DFT (r2SCAN) run on WOs9 (P63/mmc), (0001) surface plane finished: surface energy = 3.0 J/m2
DFT (r2SCAN) run on Ca2Fe2Ge2N (C2/m) finished: volume = 16 Å³/atom
r²SCAN+U+rVV10 run on K2VBr5 (C2) finished: quadrupole coupling size (V) = 12.0 MHz, highest NQR line (V) = 2.58 MHz
DFT (PBEsol) run on ScNiAl2 (Cmcm), +3.6% [100] uniaxial strain finished: volume = 16 Å³/atom
r²SCAN+U run on Sr4MnTi3O12 (Im-3m) finished: largest spin moment within a sphere = 2.58 μB
r²SCAN+rVV10 run on Rb3Ho2TmTe6 (C2/m) finished: nearest neighbours (Tm–Te) = 3.06 Å, nearest neighbours (Ho–Te) = 3.08 Å, nearest neighbours (Rb–Te) = 3.60 Å
optB88-vdW run on Tl-2212 (Tl2Ba2CaCu2O8) finished: volume = 15 Å³/atom [observed: volume 14.52 Å³/atom (diffraction)]
DFT (r2SCAN) run on ScHfPtCu (F-43m) finished: states at the Fermi level per eV per atom of its element (Sc 3d) = 0.68, states at the Fermi level per eV per atom of its element (Hf 5d) = 1.03, states at the Fermi level per eV per atom of its element (Pt 5d) = 0.21, states at the Fermi level per eV per atom of its element (Cu 3d) = 0.13
r²SCAN+rVV10 run on FrRaBi (Pnma) finished: mean Bader charge (Fr) = 0.61 e, mean Bader charge (Ra) = 1.23 e, mean Bader charge (Bi) = -1.84 e
hybrid DFT (HSE06) run on TiV2O7 (Pa-3) finished: electronic permittivity = 4.38, refractive index = 2.09, birefringence = 0.000, reflectance below the gap = 0.125, electronic polarisability = 19.9 Å³ per formula unit
OFR2 run on ordered AlAs0.25Sb0.75 (Pmm2) finished: formation energy = -0.3 eV/atom
hybrid DFT (HSE06) run on AsO2 (P-1) finished: theoretical layer band gap = 5.15 eV
r²SCAN with HSE06 band edges run on Cd4BeS5 (I-4), point defect N_S, Wyckoff site 8g, x = 0.08, y = 0.82, z = 0.79 (remark: further charges may be stable) finished: transition level above valence band (+2/+1) = 0.42 eV, transition level below conduction band (+2/+1) = 2.17 eV, transition level above valence band (+1/-1) = 0.68 eV, transition level below conduction band (+1/-1) = 1.92 eV
DFT (r2SCAN) run on ordered AuIn1.5Ga4.5 (Immm) finished: plasma frequency = 5.88 eV, rms Fermi velocity = 8.88 ×10⁵ m/s, resistivity times mean free path = 13.5 ×10⁻¹⁶ Ω m², lowest plasma frequency = 5.49 eV, highest plasma frequency = 6.53 eV, resistivity times mean free path along best axis = 11.5 ×10⁻¹⁶ Ω m²
DFT (r2SCAN) run on CaRhCu (Imma) finished: states at the Fermi level = 0.64 per eV per atom
r²SCAN with HSE06 band edges run on Cu3PSe3S (Cm), As on Se's site, site 2a at 0.16 0 0.76, in the growth that favours it most finished: formation energy with Fermi level in mid gap = 0.84 eV